Task: estimate the hybrid DFT (HSE06) result for Ni<sub>4</sub>Sr<sub>3</sub>BaSi<sub>4</sub> [I4mm, no. 107] (at p = 4 GPa).
Answer: calculated energy gap 0.00 eV

Task: estimate the hybrid DFT (HSE06) result for Cs2MnH6 [P63mc].
Answer: calculated energy gap 4.37 eV

Task: estimate the hybrid DFT (HSE06) result for Gd2Si2O7 [Pnma].
Answer: calculated energy gap 6.87 eV

Q: What does hybrid DFT (HSE06) give for AuSr<sub>2</sub>LiO<sub>4</sub> [P4/mmm, no. 123]?
A: The calculated energy gap is 3.04 eV.

Task: estimate the hybrid DFT (HSE06) result for HfZnCs<sub>2</sub>Te<sub>4</sub> [C2/c, no. 15].
Answer: calculated energy gap 2.09 eV

Task: estimate the TPSSh result for In5AlSb6 [P-4m2].
Answer: calculated energy gap 0.54 eV

Q: What does hybrid DFT (HSE06) give for MgCd2Zn2S5 [Imm2]?
A: The calculated energy gap is 2.75 eV.

Q: What does hybrid DFT (HSE06) give for UInLiBr<sub>6</sub> [P-31c, no. 163]?
A: The calculated energy gap is 2.15 eV.

Task: estimate the hybrid DFT (HSE06) result for IrZnCa<sub>2</sub>O<sub>6</sub> [C2/m, no. 12].
Answer: calculated energy gap 1.73 eV

Task: estimate the hybrid DFT (HSE06) result for CuYS<sub>2</sub> [P3m1, no. 156].
Answer: calculated energy gap 2.35 eV

Task: estimate the hybrid DFT (HSE06) result for CaScAu2Pb2 [P-3m1].
Answer: calculated energy gap 0.00 eV

Q: What does hybrid DFT (HSE06) give for SnMgTl<sub>2</sub>Se<sub>4</sub> [I-42m, no. 121]?
A: The calculated energy gap is 1.07 eV.

Task: estimate the PBE0 result for FeSb2O4 [P42/mbc].
Answer: calculated energy gap 2.80 eV

Q: What does hybrid DFT (HSE06) give for TcNaCsCl<sub>6</sub> [P-31c, no. 163]?
A: The calculated energy gap is 3.41 eV.

Task: estimate the hybrid DFT (HSE06) result for OsCdPb<sub>2</sub>O<sub>6</sub> [P2<sub>1</sub>/c, no. 14].
Answer: calculated energy gap 0.00 eV

Q: What does hybrid DFT (HSE06) give for YCrW2O8 [P2/c]?
A: The calculated energy gap is 0.77 eV.

Q: What does hybrid DFT (HSE06) give for HfFe2Al [Fm-3m]?
A: The calculated energy gap is 0.00 eV.

Task: estimate the hybrid DFT (HSE06) result for Cs5SbS4F2 [Amm2].
Answer: calculated energy gap 3.37 eV

Q: What does DFT (r2SCAN) give for Nb6MoRu [I4/mmm]?
A: The calculated energy gap is 0.00 eV.

Task: estimate the hybrid DFT (HSE06) result for Mg2PtGe [P21/m].
Answer: calculated energy gap 0.00 eV

Task: estimate the hybrid DFT (HSE06) result for Np<sub>2</sub>CuLi<sub>3</sub>S<sub>6</sub> [C2/m, no. 12].
Answer: calculated energy gap 1.64 eV

Q: What does WC give for RuWTiC [P-6m2, no. 187]?
A: The calculated energy gap is 0.00 eV.

Q: What does DFT (r2SCAN) give for In<sub>3</sub>Ni<sub>2</sub>Ca<sub>3</sub> [C2/m, no. 12]?
A: The calculated energy gap is 0.00 eV.

Q: What does DFT (r2SCAN) give for Be<sub>3</sub>HgI<sub>4</sub>Br<sub>4</sub> [Cc, no. 9]?
A: The calculated energy gap is 2.65 eV.

Experimentally, Zn2PN3 (Cmc21) has a band gap of 3.8 eV (powder, 295 K, diffuse reflectance).
Task: estimate the G₀W₀@r²SCAN result for wurtzite-derived Zn<sub>2</sub>PN<sub>3</sub> (geometry: r2SCAN).
Answer: calculated energy gap 4.42 eV

Task: estimate the hybrid DFT (HSE06) result for RuFeLaSrO<sub>6</sub> [Pc, no. 7].
Answer: calculated energy gap 1.67 eV

Task: estimate the DFT (r2SCAN) result for Co<sub>2</sub>Ta [Fd-3m, no. 227] ([111] axis strained uniaxially by -4.5%).
Answer: calculated energy gap 0.00 eV

Q: What does DFT-PBEsol give for MnFeSn4 [I422]?
A: The calculated energy gap is 0.00 eV.

Q: What does optPBE-vdW give for C14H16Cl2N2O6 [P-1] (at 0.5 GPa)?
A: The calculated energy gap is 1.45 eV.

Task: estimate the HSE06+D3 result for a freestanding sheet of SrH<sub>2</sub>S<sub>2</sub> [P-3m1, no. 164] (2L).
Answer: calculated energy gap 4.86 eV

Task: estimate the hybrid DFT (HSE06) result for GdPS [Pnma].
Answer: calculated energy gap 0.94 eV

Task: estimate the hybrid DFT (HSE06) result for GeSiTe<sub>3</sub> [P2<sub>1</sub>/c, no. 14].
Answer: calculated energy gap 0.96 eV